compound & space group & case & method & remark & result & expt. \\
\hline
KH2PO4 & P21 & - & HSE & - & computed lowest direct bandgap 7.28 eV; computed band gap including spin-orbit coupling 7.28 eV & KH2PO4 (tetragonal paraelectric, I-42d): band gap = 7.6 eV \\
BaYSe2F & P4/mmm & - & HSE & - & computed lowest direct bandgap 2.66 eV; computed band gap including spin-orbit coupling 2.36 eV & - \\
AcBeGaO4 & I-4, tetragonal & - & HSE & - & computed lowest direct bandgap 5.43 eV; computed band gap including spin-orbit coupling 5.24 eV; computed smallest same-k valence-to-conduction gap with SOC 5.24 eV & - \\
K2Hf4Mo3Si3O24 & C2, monoclinic & - & HSE & - & computed lowest direct bandgap 4.12 eV & - \\
AgSeF5 & Pnma, orthorhombic & - & HSE & - & computed lowest direct bandgap 5.25 eV; computed band gap including spin-orbit coupling 5.09 eV; computed smallest same-k valence-to-conduction gap with SOC 5.11 eV & - \\
C13H21NO3 & P21 & - & HSE & - & computed lowest direct bandgap 4.84 eV; computed band gap including spin-orbit coupling 4.85 eV & - \\
SrPdO(AsO4) & C2/c, monoclinic & - & r²SCAN & - & computed lowest direct bandgap 0.24 eV & - \\
Ti2OF5 & P3_221, trigonal & - & HSE & - & computed lowest direct bandgap 1.57 eV & - \\
TmIn(BO3)2 & R-3, rhombohedral & - & HSE & 4f levels left out & computed lowest direct bandgap 6.22 eV & - \\
Ra2GeO4 & C2/m, monoclinic & - & HSE & - & computed lowest direct bandgap 4.98 eV & - \\
CsCaNpCl6 & P-31c, trigonal & - & HSE & - & computed lowest direct bandgap 3.95 eV & - \\
Np2O2BrCl & P4mm, tetragonal & - & HSE & - & computed lowest direct bandgap 2.74 eV & - \\
Ca5In2Sb6 & Pbam, orthorhombic & - & HSE & - & computed lowest direct bandgap 0.63 eV; computed band gap including spin-orbit coupling 0.54 eV & optical gap = 0.64 eV (Ca5Ga2As6 type, optical absorption), band gap = 0.64 eV (orthorhombic) \\
C10H8N6 & P2_1/c, monoclinic & - & HSE & - & computed lowest direct bandgap 4.18 eV; computed band gap including spin-orbit coupling 3.85 eV & - \\
α-iron tetraphosphide & - & at the r²SCAN equilibrium geometry & G0W0@PBE & - & computed lowest direct bandgap 1.17 eV & band gap = 0.32 eV (monoclinic, 300 K, thermal gap, twice the resistivity activation energy, resistivity vs temperature) \\
CuNiF5 & P-1, triclinic & - & HSE & - & computed lowest direct bandgap 0.72 eV & - \\